SbH2Cl6 (C2/c) | r2SCAN+rVV10 | average partial charge on antimony by Bader partitioning: 1.93 e | average partial charge on hydrogen by Bader partitioning: 0.35 e | average partial charge on chlorine by Bader partitioning: -0.44 e
paraelectric RbH2PO4 (I-42d) | B3LYP | average volume per atom: 13.7 A^3/atom [experimental value: RbH2PO4 (Fdd2): volume 13.04 Å³/atom (diffraction)]
Al10CuPtW4 (I4/mmm) | r2SCAN meta-GGA | density of states within about 0.4 eV of the Fermi energy: 0.298 states/eV per atom
ScAcK2Te4 (P2/m) | HSE06 hybrid DFT | calculated band-gap energy: 1.91 eV
WO2 (P42/mnm) | r2SCAN+U | saturation magnetization: 0.67 T | spin polarisation at the Fermi level: 100 %
Bi12Pt4Sr (Im-3) | r2SCAN+rVV10 | DOS at EF with SOC: 0.52 per eV per atom
Bi2Pd2Ba (P21/m), (001) surface plane, Ba-terminated, with Bi beneath | r2SCAN+rVV10 | E_vac − EF: 2.11 eV
RhNi3S6 (R3) | r2SCAN meta-GGA | (ρλ)_max (worst transport axis): 67.0 ×10⁻¹⁶ Ω m² | transport spin polarization: 96 %
CrLi3O3H3 (R3), on the lattice of Li3MoO3H3 | DFT (PBEsol) | mean nearest-neighbour distance: 1.775 angstrom | average nearest-neighbor distance at the 6-coordinate Cr site: 1.686 angstrom
Ga3PtLa (I-4m2) | r2SCAN meta-GGA | imaginary part of the interband dielectric function at 3 eV: 12 | imaginary part of the interband dielectric function at 5 eV: 8.8
TaPd6In (P4/mmm) | r2SCAN meta-GGA | G: 82.4 GPa | E: 216 GPa | lateral contraction ratio ν: 0.31 | ρ: 12.5 g/cm3 | hydrostatic bulk modulus: 187 GPa | universal anisotropy: 0.28
GaIn6ScN8 (C2/m), neutral V_N (site 2 of 4), 32-atom cell, from the pure elements | r2SCAN+D3(BJ)-ATM (remark: doubtful: it includes the strain energy of another functional's geometry) | E_form: 2.04 eV
PbCdCl6 (R-3) | GLLB-SC | me*: 0.62 m_0
Zr5MgP6 (C2/m) | r2SCAN meta-GGA | imaginary part of the interband dielectric function at 0.5 eV: 56 | imaginary part of the interband dielectric function at 0.75 eV: 42 | imaginary part of the interband dielectric function at 1 eV: 17 | imaginary part of the interband dielectric function at 1.25 eV: 11 | imaginary part of the interband dielectric function at 1.5 eV: 9.2 | imaginary part of the interband dielectric function at 2 eV: 8.9
SnSe2 (R-3m) | r2SCAN and r2SCAN+rVV10 | static k value: 15.1 [experimental value: SnSe2 (P-3m1): static permittivity 10 (along c, infrared reflectivity)]
In3AlPd2 (Pn-3m) | DFT-LDA | density of states within about 0.4 eV of the Fermi energy: 0.390 states/eV per atom | energy relative to the composition-weighted average of PdAl2 and PdIn2 in their Fm-3m forms: 44.38 meV atom⁻¹
CoFe3 (P4/nmm) | r2SCAN meta-GGA | formation energy: -0.08 eV per atom
CsCmSe2 (R-3m) | r2SCAN+rVV10 | energy separation to the next valence band of the same spin: 0.02 eV
Ir/SiGe(100) Schottky junction | r2SCAN meta-GGA | specific interfacial energy: -0.890 J m-2
Ca4Bi1.467Sb0.533O (I4/mmm), random alloy | r2SCAN+rVV10 | ΔE_mix: 0.4 meV atom⁻¹ | Ω (regular solution model): 0.007 eV per shared site | ρ: 5.02 g/cm3 | excess volume relative to Vegard's law: 0.0 %
MoSSe (Cm), +2.25% biaxial strain in the (100) plane | r2SCAN+D3(BJ) | lowest optical phonon frequency at Γ (imaginary shown as negative): 118.9 1/cm
MgCr3S6O24 (R3) | r2SCAN+U | G: 42.3 GPa | E: 101 GPa | lateral contraction ratio ν: 0.20 | ρ: 2.96 g/cm3 | hydrostatic bulk modulus: 55.4 GPa | universal anisotropy: 0.41
PdFeTa2 (P4/mmm) | r2SCAN meta-GGA | magnetic moment per atom: 0.32 μ_B/atom
ZnPt2Ge2 (P-3m1) | PET-OMAD-S (machine-learned potential) (remark: without LO-TO splitting) | maximum zone-center phonon frequency (no LO-TO splitting): 218 1/cm